We ran r2SCAN+rVV10 on Sr₂ZnZrSe₅ (Cmc2₁) and found that its formation energy relative to the convex hull is 18 meV/atom, its atomization energy per atom is 4.54 eV atom⁻¹ and its density ρ is 5.26 g/cc. When Hg₂Co₃O₈ (P-1) is calculated with r2SCAN+U shifted to the HSE06 gap, the n∞ is 2.90, the high-frequency dielectric constant is 8.39, the real refractive index (589 nm) is 3.67, the long-wavelength birefringence is 0.233, the birefringence value (Δn) at λ = 589 nm is 0.788 and the direct absorption edge (α = 1 μm⁻¹) is 2.13 eV. Experiment gives C6H16GaNO (P21) a volume of 9.05 Å³/atom (153 K, diffraction). When C₆H₁₆GaNO (P2₁) is calculated with r2SCAN+rVV10, the volume is 8.4 A^3/atom. We ran DFT-HSE06 on C₁₁H₁₁ClNO₅Re (Pc) and found that its theoretical smallest direct gap is 3.84 eV, its theoretical Eg (with SOC) is 3.69 eV and its theoretical Eg^dir (with SOC) is 3.73 eV. When NaCdNpBr₆ (P-31c) is calculated with r2SCAN+U, the shortest Cd–Br bond length is 2.79 angstrom, the shortest Np–Br bond length is 2.92 angstrom and the shortest Na–Br bond length is 3.02 angstrom. When RbI(100) deposited on NaBr(100) is calculated with r2SCAN+rVV10 with HSE06 band edges, the valence-band edge of the film above that of the substrate is 0.650 eV and the conduction-band edge of the film above that of the substrate is -0.0819 eV. We ran r2SCAN + spin-orbit coupling on TiTaMn (Imma) and found that its tantalum orbital moment m_orb for S ∥ c is -0.024 μB, its orbital moment μL of Ta for spins parallel to the a axis is -0.030 μB and its orbital moment μL of Mn for spins parallel to the a axis is -0.022 μB. When Th₄Pd₁₀In₂₁ (C2/m) is calculated with DFT-r2SCAN, the density of states at the Fermi level is 0.29 per eV per atom.